## cubic hafnium monosilicide (HfSi) (Fm-3m)
DFT-r2SCAN results
mean coefficient of linear thermal expansion at T = 300 K: 7.035 ×10⁻⁶ K⁻¹
macroscopic Grüneisen parameter at 300 K: 1.348
heat capacity C$_p$ at 300 K: 45.12 J/(mol K)
entropy at 298.15 K: 58.14 J/(mol K)

## cubic monostrontium ruthenate (SrRuO3)
PBEsol+DMFT results
Sommerfeld constant: 38.710 mJ/(mol K²)
experimental value: SrRuO3 (Pnma): Sommerfeld coefficient = 30 mJ/(mol K²) (from 1 to 7 K, by relaxation calorimetry, on a polycrystal)

## intermetallic Co$_3$Pt$_4$Ni$_2$, (100)-oriented film, about 8 Å thick (on the ordered crystal's own axes)
PBEsol+DMFT results
Sommerfeld constant: 200.70 mJ/(mol K²)

## Ag2HgGeTe2Se2 (C2)
r2SCAN+rVV10, harmonic results
upper-to-lower edge frequency ratio of the lowest phonon band gap (r2SCAN, 1 if no gap): 1.1
DFT-r2SCAN zero point energy: 20.8 meV per atom
r2SCAN vibrational entropy at 298 K: 380.0 J/(mol K)